- LiMg2Ga (Fm-3m, 16 atoms per cell, diffraction): cell volume V (experimental) 283.5 Å³, or 17.72 Å³ per atom
- C (Fd-3m, 8 atoms per cell, 303 K, diffraction): cell volume V (experimental) 45.38 Å³, or 5.67 Å³ per atom
- BaS2 (C2/c, 12 atoms per cell, diffraction): cell volume V (experimental) 348.5 Å³, or 29.04 Å³ per atom
- Na2MnCrF7 (trigonal weberite type, P3121, 66 atoms per cell, 298 K): cell volume V (experimental) 866.4 Å³, or 13.13 Å³ per atom
- Er4P6O21 (I213, Z = 4, 150 K, diffraction): cell volume V (experimental) 2422 Å³, or 19.53 Å³ per atom
- CeSiIr2 (I41/amd, Z = 8, 293 K, diffraction): cell volume V (experimental) 586.5 Å³, or 18.33 Å³ per atom
- Li2P2PdO7 (Imma, 48 atoms per cell, diffraction): cell volume V (experimental) 548.2 Å³, or 11.42 Å³ per atom
- SmNi2Ge2 (I4/mmm, Z = 2, single crystal, 295 K, single-crystal X-ray diffraction): cell volume V (experimental) 165.2 Å³, or 16.52 Å³ per atom
- UAs (NaCl type, Fm-3m, Z = 4, x-ray diffraction): cell volume V (experimental) 193.1 Å³, or 24.14 Å³ per atom
- Ga3PO7 (trigonal, R3m, hexagonal axes, Z = 3): cell volume V (experimental) 362.2 Å³, or 10.98 Å³ per atom
- BaHo2ZnO5 (Pnma, Z = 4, powder X-ray Rietveld refinement): cell volume V (experimental) 498.5 Å³, or 13.85 Å³ per atom
- C6H7O6NS2 (P-1, Z = 2, 120 K, diffraction): cell volume V (experimental) 471.4 Å³, or 10.71 Å³ per atom
- CoHO2 (P63/mmc, 8 atoms per cell, diffraction): cell volume V (experimental) 62.15 Å³, or 7.77 Å³ per atom
- SmAsS (Pnma, 12 atoms per cell, single crystal, single-crystal XRD): cell volume V (experimental) 257.7 Å³, or 21.47 Å³ per atom
- RbMnF3 (Pm-3m, 5 atoms per cell, 295 K, approximate value): cell volume V (experimental) 75.69 Å³, or 15.14 Å³ per atom
- ScVO4 (zircon, I41/amd, Z = 4, 300 K, neutron powder diffraction): cell volume V (experimental) 281.9 Å³, or 11.75 Å³ per atom